LDA gives LaMnAsO (space group No. 129) (under 4 GPa pressure) a largest local magnetic moment (spin contribution) of 2.814 μ_B. In experiments on LaMnAsO (ZrCuSiAs type, P4/nmm) at ambient pressure, the ordered moment is 3.34 μB (for Mn, G-type antiferromagnetic, approximate value).

r²SCAN gives AgB5S8 (space group P-42m) a magnetic moment of 0.00 μ_B/atom.

GLLB-SC gives 3R-copper aluminum dioxide (-0.5% (0001) biaxial strain) a computed electronic band gap of 3.38 eV.

r²SCAN+U gives CaMoF6 (space group No. 225) an atomic volume of 18.7 Å³/atom.

r²SCAN+rVV10 predicts that wurtsalt ZnZrN2 (space group P3m1) has an enthalpy of formation of -1.18 eV/atom.

r²SCAN predicts that Ag2Fe2TeSe3 (space group No. 5) has a maximum altermagnetic spin splitting of 0.36 eV, an avg. altermagnetic splitting ΔE_avg of 0.075 eV and a stabilization energy of the best altermagnetic state over the best non-altermagnetic state of 63.8 meV per magnetic atom.

r²SCAN predicts that OsSi4As3P (space group No. 1) has an atomic volume of 18.4 Å³/atom.

r²SCAN+U predicts that KCuMnF6 (space group C2/c) has a largest atomic magnetic moment of 3.24 μ_B, a μ_0M_s of 0.00 T and an energy of the lowest non-ferromagnetic order relative to the ferromagnetic state of -31 meV per magnetic atom.

r²SCAN predicts that Tl5VO4 (space group Pmn21) has a largest local magnetic moment (spin contribution) of 0.000 μ_B.

PBEsol predicts that Si: silicon with 1 As, 2 N and 1 H added, in charge state +1, structure e99c95 has an E − E_start of -0.74 eV.

r²SCAN predicts that B1 hafnium(IV) carbide has an intrinsic resistivity at 300 K of 13.1 micro-ohm cm. Experimentally, it has a resistivity of 45 μΩ cm (rock salt).

r²SCAN predicts that Lu2PdN2 (space group No. 139) has a crystallographic density Dx of 11.46 g/cm3, an energy above the lowest-energy combination of other phases of 56 meV atom⁻¹, an energy of cohesion of 6.07 eV/atom and a density of states at the Fermi level of 0.06 per eV per atom.

PET-MAD-S 1.6 (machine-learned potential) gives hcp metallic silver an atomic volume of 17.5 Å³/atom. As measured, it has a volume of 17.81 Å³/atom (diffraction).

PBEsol predicts that rhombohedral elemental antimony (under 2 GPa pressure) (remark: doubtful) has a DOS within ~0.2 eV of EF of 0.092 states/eV per atom and an orientationally averaged unscreened plasma frequency of 2.955 eV.

r²SCAN+D4 gives N2O3 (space group P212121) an enthalpy of formation of -0.02 eV/atom.

r²SCAN gives Mg2CdMoO6 (space group R3) an atomic volume of 11.1 Å³/atom.

r²SCAN predicts that NbCoC2 (space group P4/nmm) has a crystallographic density Dx of 7.80 g/cm3, an energy of cohesion of 6.53 eV/atom and a density of states at the Fermi level of 0.344 per eV per atom.

PBE gives Eu2NbMoN4 (space group No. 10) a crystallographic density Dx of 9.05 g/cm3, an energy above the lowest-energy combination of other phases of 59 meV atom⁻¹, an energy of cohesion of 5.73 eV/atom and a density of states at the Fermi level of 0.59 per eV per atom.

r²SCAN+D3(BJ) gives selenium(II) iodide (space group No. 136) a hole effective mass mh* harmonically averaged over directions of 1.326 m0, an elastic stiffness constant C11 of 10.66 GPa, an elastic stiffness constant C12 of 10.75 GPa, an elastic stiffness constant C13 of 2.89 GPa and an elastic stiffness constant C33 of 52.55 GPa.

r²SCAN gives Cu7O8 (space group P2/m) a crystallographic density Dx of 5.38 g/cm3, an energy of cohesion of 4.03 eV/atom and a density of states at the Fermi level of 0.18 per eV per atom.

r²SCAN+U predicts that Bi2VO5 (space group No. 44) has an atomic volume of 14.4 Å³/atom.

r²SCAN gives LiAgPdCl6 (space group No. 149) an enthalpy of formation of -0.87 eV/atom.

PBE+D3(BJ) predicts that a two-dimensional structure of 3R-tungsten(IV) sulfide (4-layer stack) has a cleavage energy of 0.59 J/m^2.

r²SCAN gives CsBaCo4As4 (space group No. 65) a magnetic moment of 0.00 μ_B/atom.